Calculated properties

Calculations on monoclinic NiSrSi2O6 in C2/c with r2SCAN+U yield a magnetic moment per atom of 0.00 μ_B/atom. Calculations on tetragonal AuTlS2 in I-42d with optB86b-vdW yield a magnetic moment per atom of 0.00 μ_B/atom. With r²SCAN, we obtain for trigonal IrCrAgO6 in P-31c a magnetic moment per atom of 0.00 μ_B/atom. Calculations on D03 Mn3Si with PBEsol+SOC (remark: doubtful) yield a magnetic moment per atom of 0.27 μ_B/atom. With r2SCAN+U, we obtain for monoclinic Mo15CdMg8O32 in Cm a magnetic moment per atom of 0.04 μ_B/atom. With r²SCAN, we obtain for orthorhombic In5P3Te3 in Pmm2 a magnetic moment per atom of 0.00 μ_B/atom. Calculations on monoclinic Al9Mn2 in P2_1/c with r²SCAN yield a magnetic moment per atom of 0.00 μ_B/atom. Calculations on orthorhombic CuPbRbF6 in Imma with r2SCAN+U yield a magnetic moment per atom of 0.00 μ_B/atom. Calculations on L10 PtCo with r²SCAN yield a magnetic moment per atom of 1.23 μ_B/atom. Measurements on PtCo (P4/mmm) find a net moment of 1.2 μB/atom. Calculations on FeCo4Pd3 in I4/mmm with PBEsol+SOC yield a magnetic moment per atom of 1.34 μ_B/atom. Calculations on monoclinic Al3Nb4Y2C3 in C2/c with r²SCAN yield a magnetic moment per atom of 0.06 μ_B/atom. Calculations on cubic Al7Ni3 in Im-3m with r²SCAN yield a magnetic moment per atom of 0.00 μ_B/atom. With r²SCAN, we obtain for ZrAg3Si in I4mm a magnetic moment per atom of 0.00 μ_B/atom. With r²SCAN, we obtain for orthorhombic LiKSiAs2 in Fddd a magnetic moment per atom of 0.00 μ_B/atom. Calculations on beta-pyrochlore Os2RbO6 with r²SCAN yield a magnetic moment per atom of 0.00 μ_B/atom. With HSEsol, we obtain for the (10-11) facet of rhombohedral AlCu2Co2 in R-3m (8.8 Å thick film) a magnetic moment per atom of 0.67 μ_B/atom.